ZnGe0.107Si0.893As2 (space group I-42d, No. 122), randomly mixed alloy by HSE => theoretical band gap with SOC 1.71 eV
Ga12PoS11 (space group P321, No. 150) by HSE06+D3 => theoretical band gap with SOC 1.68 eV, calculated density 4.43 g/cc, E_hull (compound itself excluded from the hull) 18 meV per atom
MoPd3Pt4 (space group I4/mmm, No. 139) by r²SCAN => theoretical band gap with SOC 0.00 eV
SrAl2Sn2 (space group P-3m1, No. 164) by HSE => theoretical band gap with SOC 0.00 eV
Cs2InBi2 (space group C2/m) by r2SCAN+rVV10 => theoretical band gap with SOC 0.00 eV
Ba2NiReO6 (space group Fm-3m) by r2SCAN+U => theoretical band gap with SOC 0.00 eV
CuNiFeTe3 (space group P21/m, No. 11) by r2SCAN+rVV10 => theoretical band gap with SOC 0.00 eV
Hg3Tl4S2 (space group C2/m) by HSE => theoretical band gap with SOC 0.00 eV
Ni2PtSn4 (space group R-3m, No. 166) by r²SCAN => theoretical band gap with SOC 0.00 eV
K2TlBi (space group Pbcm) by r2SCAN+rVV10 => theoretical band gap with SOC 0.00 eV
V2Ir9Zn (space group P4/mmm, No. 123) by r²SCAN => theoretical band gap with SOC 0.00 eV
monoclinic europium(II) orthosilicate by HSE => theoretical band gap with SOC 2.24 eV [measured: band gap 2.5 eV (295 K, optical absorption edge)]